Calculations on rock salt GeS (Fm-3m, No. 225) (P = 2 GPa) with vdW-DF yield a volume of 21 Å3/atom. In experiments on GeS (Pnma) at ambient pressure, the volume is 20.48 Å³/atom (diffraction).
Calculations on lithium cerium uranium nitride (Li6CeU2N6) (P-3, No. 147) with DFT-r2SCAN yield a volume of 12 Å3/atom.
Calculations on W2Se3Te (P3m1, No. 156) with DFT (LDA) yield a volume of 21 Å3/atom.
With DFT-r2SCAN, we obtain for V6AlZn (Pm-3) a volume of 13 Å3/atom.
With DFT-r2SCAN, we obtain for hafnium iron germanide (Hf5Fe4Ge) (P4/mmm, No. 123) (remark: doubtful: the cells may be in different spin or electronic states, so their differences needn't come from the stated change) a volume of 16 Å3/atom.
Calculations on In2PSb (P-4m2, No. 115) (P = 6 GPa) with r2SCAN+SOC yield a volume of 22 Å3/atom.
With HISS, we obtain for Nb5MnPt4 intermetallic (P4/mmm, No. 123) a volume of 16 Å3/atom.
Calculations on pyrite-type SiN2 with r2SCAN+rVV10 yield a volume of 7 Å3/atom.
Calculations on LaCoPoO6 (P312, No. 149) (biaxial ε_∥ = +4.5%, (0001) plane) with DFT-r2SCAN yield a volume of 14 Å3/atom.
With DFT-HSE06, we obtain for strontium ruthenium iron oxide (Sr2RuFeO6) (C2/m, No. 12) (uniaxially strained by -0.5% along [100]) a volume of 12 Å3/atom.
Calculations on B2 LaAg with DFT-PBEsol yield a volume of 26 Å3/atom. Measurements on it find a volume of 26.58 Å³/atom (diffraction).
With DFT-r2SCAN, we obtain for Ag3(PO4)2 (P-1) a volume of 13 Å3/atom.
With r2SCANh, we obtain for scandium indium sulfide (ScIn3S6) (R3, No. 146) a volume of 22 Å3/atom.
Calculations on InAl5NSb5 (P3m1, No. 156) with DFT-PBEsol yield a volume of 27 Å3/atom.
Calculations on cesium mercury indium chloride (Cs2HgIn2Cl6) (P-1, No. 2) with r2SCAN+rVV10 yield a volume of 38 Å3/atom.
With HSE06+D3(BJ), we obtain for In3GaTeSeS2 (Cm, No. 8) a volume of 27 Å3/atom.